tetragonal TlInTe2 [I4/mcm] by r2SCAN+rVV10 => rigidity modulus 15.8 GPa, elastic modulus (E) 39.6 GPa, Poisson's ratio ν 0.26, theoretical density 7.27 g/cm3, B 26.6 GPa, elastic anisotropy index Aᵁ 0.24; vs expt.: bulk modulus = 19.4 GPa (tetragonal TlSe-type (B37), powder, high-pressure synchrotron XRD)
lanthanum platinum aluminum silicide (La2PtAl6Si4) [R-3m] by r2SCAN meta-GGA => rigidity modulus 50.3 GPa, elastic modulus (E) 127 GPa, Poisson's ratio ν 0.26, theoretical density 4.60 g/cm3, B 87.7 GPa, elastic anisotropy index Aᵁ 0.32
magnesium germanium diphosphide [P-4m2] by r2SCAN meta-GGA => rigidity modulus 34.0 GPa, elastic modulus (E) 88.0 GPa, Poisson's ratio ν 0.29, theoretical density 3.00 g/cm3, B 71.2 GPa, elastic anisotropy index Aᵁ 1.1; vs expt.: MgGeP2 (sphalerite, F-43m): density = 2.92 g/cm³ (298 K, X-ray)
strontium silver arsenide (Sr2AgAs) [Fm-3m] by r2SCAN+rVV10 => rigidity modulus 28.2 GPa, elastic modulus (E) 69.5 GPa, Poisson's ratio ν 0.23, theoretical density 5.40 g/cm3, B 43.1 GPa, elastic anisotropy index Aᵁ 0.29
alpha-NaVO3 [C2/c] by r2SCAN+rVV10 => rigidity modulus 21 GPa, elastic modulus (E) 53 GPa
Zr3Rh2AuZn3 [P-62m] by r2SCAN meta-GGA => rigidity modulus 48.3 GPa, elastic modulus (E) 131 GPa, Poisson's ratio ν 0.35, theoretical density 9.37 g/cm3, B 145 GPa, elastic anisotropy index Aᵁ 0.78
Y2CS [R-3m] by r2SCAN meta-GGA => rigidity modulus 80 GPa, elastic modulus (E) 194 GPa
Co3InSn2 [P6/mmm] by GGA-PBEsol => rigidity modulus 66 GPa, elastic modulus (E) 171 GPa
CaCN2 [R-3m] by r2SCAN meta-GGA => rigidity modulus 19.1 GPa, elastic modulus (E) 52.9 GPa, Poisson's ratio ν 0.38, theoretical density 2.30 g/cm3, B 70.1 GPa, elastic anisotropy index Aᵁ 7.7; vs expt.: density = 2.29 g/cm³ (given as specific gravity)
Co-Ni-Pt compound CoNi4Pt3 [P4/mmm] by r2SCAN meta-GGA => rigidity modulus 87.4 GPa, elastic modulus (E) 233 GPa, Poisson's ratio ν 0.33, theoretical density 14.6 g/cm3, B 229 GPa, elastic anisotropy index Aᵁ 1.3
titanium tantalum germanide (Ti2TaGe2) [P4/mbm] by r2SCAN meta-GGA => rigidity modulus 98 GPa, elastic modulus (E) 244 GPa
Ti8C3N4 [P4332] by r2SCAN meta-GGA => rigidity modulus 168 GPa, elastic modulus (E) 408 GPa
La-Al-Sn compound La3Al2Sn2 [Immm] by GGA-PBEsol => rigidity modulus 37 GPa, elastic modulus (E) 92 GPa
calcium palladium germanide (CaPdGe2) [Immm] by r2SCAN meta-GGA => rigidity modulus 36.0 GPa, elastic modulus (E) 94.9 GPa, Poisson's ratio ν 0.32, theoretical density 6.12 g/cm3, B 85.8 GPa, elastic anisotropy index Aᵁ 0.66
K2CoCr4O14·2H2O [P-1] by r2SCAN+U => rigidity modulus 11.6 GPa, elastic modulus (E) 30.4 GPa, Poisson's ratio ν 0.31, theoretical density 2.78 g/cm3, B 25.7 GPa, elastic anisotropy index Aᵁ 2.4
Pd-Cu compound PdCu4 [P42/m] by r2SCAN meta-GGA => rigidity modulus 50.9 GPa, elastic modulus (E) 139 GPa, Poisson's ratio ν 0.36, theoretical density 9.80 g/cm3, B 168 GPa, elastic anisotropy index Aᵁ 1.8
Fe-Os-Al compound FeOs4Al3 [P4/mmm] by r2SCAN meta-GGA => rigidity modulus 140 GPa, elastic modulus (E) 356 GPa
Y-Ga-Sn compound Y3Ga2Sn2 [Immm] by r2SCAN meta-GGA => rigidity modulus 46.7 GPa, elastic modulus (E) 115 GPa, Poisson's ratio ν 0.24, theoretical density 6.15 g/cm3, B 72.0 GPa, elastic anisotropy index Aᵁ 0.48
Ti2Fe2IrPtGa2 [P-4m2] by r2SCAN meta-GGA => rigidity modulus 83.6 GPa, elastic modulus (E) 217 GPa, Poisson's ratio ν 0.30, theoretical density 11.1 g/cm3, B 180 GPa, elastic anisotropy index Aᵁ 0.83
strontium palladium indium silicide (SrPd2InSi) [P4/nmm] by r2SCAN meta-GGA => rigidity modulus 28.7 GPa, elastic modulus (E) 77.8 GPa, Poisson's ratio ν 0.36, theoretical density 7.14 g/cm3, B 90.2 GPa, elastic anisotropy index Aᵁ 0.55
Sc3AsN [Cmcm] by r2SCAN meta-GGA => rigidity modulus 86.6 GPa, elastic modulus (E) 209 GPa, Poisson's ratio ν 0.21, theoretical density 4.52 g/cm3, B 118 GPa, elastic anisotropy index Aᵁ 0.17
stannite-type copper iron tin selenide by r2SCAN meta-GGA => rigidity modulus 24.5 GPa, elastic modulus (E) 65.2 GPa, Poisson's ratio ν 0.33, theoretical density 5.58 g/cm3, B 64.0 GPa, elastic anisotropy index Aᵁ 0.95; vs expt.: density = 5.59 g/cm³ (tetragonal, calculated from X-ray cell)
Sc-Cu-Ag compound ScCuAg [P4/nmm] by r2SCAN meta-GGA => rigidity modulus 39.4 GPa, elastic modulus (E) 105 GPa, Poisson's ratio ν 0.33, theoretical density 7.16 g/cm3, B 104 GPa, elastic anisotropy index Aᵁ 1.4
V2GeC [P63/mmc] by r2SCAN meta-GGA => rigidity modulus 108 GPa, elastic modulus (E) 273 GPa, Poisson's ratio ν 0.27, theoretical density 6.60 g/cm3, B 196 GPa, elastic anisotropy index Aᵁ 0.63; vs expt.: density = 6.49 g/cm³ (theoretical density from lattice parameters), bulk modulus = 165 GPa (MAX phase)
neodymium magnesium ruthenium oxide (Nd2MgRuO6) [P21/c] by r2SCAN meta-GGA => rigidity modulus 54.2 GPa, elastic modulus (E) 147 GPa, Poisson's ratio ν 0.35, theoretical density 7.01 g/cm3, B 165 GPa, elastic anisotropy index Aᵁ 1.9
zinc-blende cadmium(II) sulfide by r2SCAN meta-GGA => rigidity modulus 17 GPa, elastic modulus (E) 47 GPa; vs expt.: CdS (hexagonal, P63mc): shear modulus = 15 GPa (293 K, polycrystal average from single-crystal data), Young's modulus = 42 GPa (polycrystal, 293 K)
molybdenum aluminum bismuth antimonide (MoAl31Bi16Sb16) [C2] by r2SCAN+rVV10 => rigidity modulus 26 GPa, elastic modulus (E) 66 GPa
La-Ru-Pt-Sn compound La3RuPt2Sn3 [P-62m] by r2SCAN meta-GGA => rigidity modulus 41.4 GPa, elastic modulus (E) 109 GPa, Poisson's ratio ν 0.32, theoretical density 9.88 g/cm3, B 100 GPa, elastic anisotropy index Aᵁ 0.08
Cs2GaH3P4O14 [P21/c] by r2SCAN meta-GGA => rigidity modulus 17.2 GPa, elastic modulus (E) 43.4 GPa, Poisson's ratio ν 0.26, theoretical density 3.36 g/cm3, B 28.8 GPa, elastic anisotropy index Aᵁ 0.84
Sc2SnTe [I41/amd] by r2SCAN+rVV10 => rigidity modulus 38 GPa, elastic modulus (E) 95 GPa
C9H12N2O2S [P21] by r2SCAN+rVV10 => rigidity modulus 6.8 GPa, elastic modulus (E) 17.4 GPa, Poisson's ratio ν 0.27, theoretical density 1.49 g/cm3, B 12.4 GPa, elastic anisotropy index Aᵁ 1.0
SrAg2As2O7 [C2] by r2SCAN meta-GGA => rigidity modulus 17 GPa, elastic modulus (E) 47 GPa